crystal  space group  system  theory  remark  result  observed
SrCaSSe  R3m  -  HSE  -  volume 26.9 Å^3/atom  -
BiSb3Se6  P21/m  T = 300 K  r2SCAN+rVV10  -  cubic force at classical thermal amplitudes (% of harmonic) 20; percent of heat-carrying phonon scattering due to four-phonon processes 11; percentage of lattice thermal conductivity from wave-like tunnelling 41  -
GaInZnO4  R3m  substitutional Be on the In site  r2SCAN with HSE06 band edges  further charges may be stable  ZPL energy for electron capture by the 0 charge state 2.03 eV; reorganization energy for electron capture by the q = 0 defect 1.00 eV; ⟨ħω⟩ (e⁻ capture, initial q = 0) 51 meV; lower limit on the Huang–Rhys factor for electron capture by a center of charge 0 19.6; classical ΔEb for nonradiative electron capture at charge 0 0.26 eV; Eem (radiative e⁻ capture, initial charge 0) 1.03 eV  -
Zn4O3S  I-42m  -  r²SCAN  -  average Bader volume per Zn atom 11.0 Å^3; average Bader volume per O atom 13.3 Å^3; average Bader volume per S atom 23.2 Å^3  -
KLiCdH4  P63  -  r²SCAN  -  electron effective mass for density of states calculations 4.9 m0; effective density of states in the conduction band at room temperature 2.7e+20 per cm³; energy separation to the next conduction band 0.42 eV; hole mass 2.1 m0; hole DOS mass mdh 4.5 m0; effective DOS Nv (T = 300 K) 2.4e+20 per cm³  -
Re8V  I4/mmm  -  PBEsol+DMFT  -  long-time d-shell moment in the paramagnet (maximum over sites) 0.154 Bohr magnetons; max. d-shell μ_inst 1.739 Bohr magnetons; mass enhancement m*/m 1.030  -
NiYGe3  Cmmm  -  r²SCAN  -  elastic stiffness constant C11 194 GPa; elastic stiffness constant C12 67.7 GPa; elastic stiffness constant C13 48.7 GPa; elastic stiffness constant C22 261 GPa; elastic stiffness constant C23 50.8 GPa; elastic stiffness constant C33 184 GPa  -
CrN  P63/mmc  -  r²SCAN  -  formation energy from the elements -0.64 eV per atom  CrN (γ, Fm-3m): formation enthalpy -29 kcal/mol, or -0.629 eV/atom
KAuSe2  P4/mbm  -3% biaxial strain in the (100) plane, other dimensions held  PET-MAD-S 1.6 (machine-learned potential)  without LO-TO splitting  highest optical phonon frequency at Γ 231 cm⁻¹  unstrained KAuSe2 (P4/mbm): highest zone-centre phonon 231 cm⁻¹ (far-infrared absorption)
NiSb (10-11)/Sr (0001) junction, fit 3  -  -  r2SCAN+rVV10  -  work of separation (WoS) 2.14 J m-2; shortest nearest-neighbour distance across the interface 2.80 Å; junction contact potential 1.61 eV  -
Al2SbAs  I-42d  Sb-site vacancy, in the growth environment that most promotes this defect  r2SCAN+rVV10 with HSE06 band edges  further charges may be stable  defect formation energy ΔHD,q (q = -3, EF = EV) 8.00 eV  -
Tb5Si3B  P63/mcm  -  r²SCAN  -  ε″ (interband, 3 eV) 12; ε″ (interband, 5 eV) 10  -
Fe13Si3  Pm-3m  -  r²SCAN  -  N(EF) 0.71 per eV per atom  -
Au2BaO4  I41/a  H interstitial, chemical potential limit: equilibrium with host decomposition phases  r2SCAN with HSE06 band edges  further charges may be stable  defect formation energy ΔHD,q (q = +1, EF = EV) -0.07 eV; defect formation energy ΔHD,q (q = 0, EF = EV) 2.13 eV; defect formation energy ΔHD,q (q = -1, EF = EV) 4.14 eV  -
LaSF  P4/nmm  (001) surface, ending in S over La  r²SCAN  -  theoretical surface gap 1.87 eV  -
CsPSSe2  Immm  under uniaxial strain of +0.8% in the [100] direction  r²SCAN  -  volume 34.3 Å^3/atom  -
YSb (100)/CsAgO (110) junction  -  -  r2SCAN+rVV10  -  shortest nearest-neighbour distance across the interface 2.14 Å; interfacial dipole shift 2.57 eV  -
MnFeNi10  C2/m  -  GGA-PBEsol  -  volume 10.6 Å^3/atom  -
Ba4RbSb3O  I4/mcm  -  r2SCAN+rVV10 and r2SCAN  -  strongest IR peak position 268 cm⁻¹; IR intensity of the most intense mode 1142 km/mol; sum of IR intensities 2971 km/mol; highest polar LO phonon frequency 325 cm⁻¹  -
Ba2CaS3  P-3m1  -  r2SCAN+rVV10  -  band gap pressure coefficient -38.9 meV/GPa; theoretical ∂Eg/∂(ln V) 1.97 eV; theoretical volume deformation potential of the minimum direct band gap 2.12 eV; incompressibility K 50.7 GPa  -
Zn3HgS4  P-43m  -  r²SCAN  -  specific heat at constant volume at 298 K 0.347 J/g·K  -
alpha-AlF3  -  substitutional Mg on the Al site  r2SCAN with HSE06 band edges  further charges may be stable  PL band width W(300 K) for electron capture by the 0 state 0.93 eV  -
Sc2ZrInB  P4/mmm  -  r²SCAN  -  color coordinate L* 74; a* coordinate in CIELAB color space -2; CIELAB b* (+ yellow, − blue) -4; chroma (C*ab) 5  -
W3MoTe4Se4  P3m1  -  r2SCAN+rVV10 shifted to the HSE06 gap  -  theoretical optical absorption onset relative to Eg 0.91 eV; threshold energy for direct absorption of 10 per micrometer 1.80 eV; linear absorption coefficient (direct transitions, 589 nm) 23 per μm; η_max of an ideal 0.5 μm thick solar cell (direct transitions only) 8.7 %  -